DFT results

* InP (space group P42/mnm): GFN1-xTB (tight binding) average volume per atom 28.3 Å³/atom [experiment: InP (F-43m): volume 25.41 Å³/atom (diffraction)]
* CdSnSeTe (space group R-3m), on the lattice of PbSnSeTe: PET-OMat-S (machine-learned potential) (remark: without LO-TO splitting) maximum zone-center phonon frequency (no LO-TO splitting) 118 1/cm
* MoRh2Pt (space group Cmmm): DFT-HSE06 calculated bandgap 0.00 eV
* CsCl-type GaNi, (110) slab, spin-unpolarized: DFT-r2SCAN surface energy 1.22 J m⁻²
* Mn8CaS16 (space group #164), at T = 300 K: r2SCAN+rVV10 cubic force at classical thermal amplitudes (% of harmonic) 20, percentage contribution of four-phonon processes to the scattering of heat-carrying phonons 3, wave-like tunneling share of κL in percent 6
* PdZr2Ge2 (space group #12): DFT-r2SCAN interband ε2 averaged over 800–2500 nm 29
* In4SeS (space group Amm2), +1% biaxial strain in the (001) plane: DFT-r2SCAN average volume per atom 26.2 Å³/atom
* Ga6N2PAs3 (space group #156): DFT-HSE06 calculated bandgap 0.00 eV
* MoCrO4Cl (space group #12): r2SCAN+U shifted to the HSE06 gap RI (long-wavelength limit) 2.03, electronic dielectric constant 4.13, 589 nm refractive index 2.10, Δn(λ → ∞) 0.032, optical birefringence at 589 nm 0.033, Abbe coefficient 21
* Sb2RuFeO6 (space group Cm), -3% uniaxial strain along [100]: CHGNet 0.3.0 (machine-learned potential) (remark: doubtful: it relaxed to a cell whose proportions differ from the given one's by over 8%) energy relative to the unstrained structure 2.191 meV atom⁻¹, applied uniaxial stress (σ > 0 for tension) -1.536 GPa
* In2Mg15Sr2 (space group #166): DFT-r2SCAN average volume per atom 25.4 Å³/atom
* Mo4Nb5 (space group #139), (110) slab, 20.4 Å thick film: BEEF-vdW (remark: doubtful: it includes the strain energy of another functional's geometry) surface energy 2.56 J m⁻²
* CaZnSn (space group P63mc): PBEsol with spin–orbit coupling a-axis plasma energy 2.4 eV, c-axis plasma frequency 1.6 eV
* cesium hexachlorotantalate(V) (space group #15): DFT-HSE06 calculated smallest direct band-gap energy Eg,dir 4.05 eV, calculated E_gap with SO coupling 3.95 eV, calculated direct gap Eg,dir with spin-orbit coupling included 3.97 eV
* Sn3AlAu4Sr2 (space group #115): DFT-r2SCAN density of states at the Fermi energy 0.37 per eV per atom
* melt-quenched amorphous Al2O3–La2O3–HfO2 (70.1 mol% Al2O3, 16.8 mol% La2O3, 13.1 mol% HfO2): r2SCAN+rVV10 (remark: a learned potential made the glass; this method failed its lab check; its conductivities tend to be low) diffuson thermal conductivity (Allen-Feldman) at room temperature 1.02 W m-1 K-1, thermal diffusivity α at room temperature 0.431 mm²/s
* PtCoCaSi2 (space group #119): DFT-HSE06 (remark: doubtful) average volume per atom 16.7 Å³/atom
* Co3Ni (space group P63/mmc), at 8 GPa: MEAM (force field) enthalpy with the P-6m2 phase taken as zero -2.97 meV atom⁻¹
* Ga2Ru2SrB (space group #123): DFT-r2SCAN optical dielectric constant (real part, 633 nm) 7.8, absorptive part ε2 of the complex permittivity for 633 nm light 11
* In2Cd3Se6 (space group #146): r2SCAN+rVV10 energy above the hull (EAH) 21 meV atom⁻¹, energy of cohesion 3.01 eV/atom, mass density 5.46 g/cc
* Hf2Y2N3 (space group #12), migration of the nitrogen interstitial, path: the easiest that leads in all three directions: r2SCAN on a learned potential's paths Em (3D) 3.59 eV
* C4H5LiO6 (space group P21): r2SCAN+rVV10 pressure derivative of the band gap -23.2 meV/GPa, calculated band gap volume deformation potential 0.61 eV, calculated hydrostatic deformation potential of the lowest direct gap (dE/d ln V) 0.52 eV, bulk modulus 26.1 GPa
* CaIn2Se4 (space group I422): r2SCAN+D3(BJ) lowest q = 0 optical phonon frequency ν_opt (minus sign if imaginary) 29.60 1/cm, average high-frequency dielectric constant 6.737, directionally averaged long-wavelength refractive index 2.595, birefringence (ne − no) 0.374
* Os2NbLu (space group #123): DFT-r2SCAN ħω_p 3.81 eV, Fermi velocity vF (rms) 7.44 ×10⁵ m/s, resistivity–mean free path product (ρλ) 26.5 ×10⁻¹⁶ Ω m², minimum plasma energy ħω_p 3.57 eV, Drude plasma energy (maximum over directions) 3.93 eV, figure of merit ρλ along the optimal transport axis 25.8 ×10⁻¹⁶ Ω m²
* GaInZn2Sr (space group #107), neutral zinc on the strontium site, supercell size: 25 atoms: DFT-HSE06 density of states within about 0.4 eV of the Fermi energy 0.304 states/eV per atom
* CdNaRbSe2 (space group #66): DFT-PBEsol average volume per atom 29.3 Å³/atom
* In2O3 (space group Ia-3), Y migration by the vacancy mechanism, bixbyite, on In's site, paired with a vacancy of In, charge -3: DFT-HSE06 3D migration barrier 2.35 eV, maximum E_saddle among steps that move the dopant 2.43 eV
* B3AlP3As (space group #25): r2SCAN+rVV10 average volume per atom 14.0 Å³/atom
* BaPbLu4O8 (space group Amm2), -1.5% biaxial strain in the (001) plane: DFT-r2SCAN calculated bandgap 3.08 eV
* VSrAsO6 (space group #163), n-type conduction: r2SCAN with spin–orbit coupling absolute Seebeck coefficient S(T = 600 K) at doping level N = 1e+18 cm⁻³ -673 uV/K, absolute Seebeck coefficient S(T = 600 K) at doping level N = 1e+19 cm⁻³ -474 uV/K, absolute Seebeck coefficient S(T = 600 K) at doping level N = 1e+20 cm⁻³ -277 uV/K, absolute Seebeck coefficient S(T = 600 K) at doping level N = 1e+21 cm⁻³ -90 uV/K
* GaPd4As (space group #62): DFT-r2SCAN per-atom electron population of the occupied As(4s) states 1.6, centre of gravity of the occupied As 4s states with respect to the Fermi energy -12.14 eV, per-atom electron population of the occupied As(4p) states 3.4, centre of gravity of the occupied As 4p states with respect to the Fermi energy -4.99 eV
* CrAg3O4F (space group #215): DFT-r2SCAN largest thickness-shear coupling k² 37.4 %, maximum effective transverse piezoelectric coefficient e31,f 1.01 C/m2, energy-harvesting figure of merit FOM_max 10.0 GPa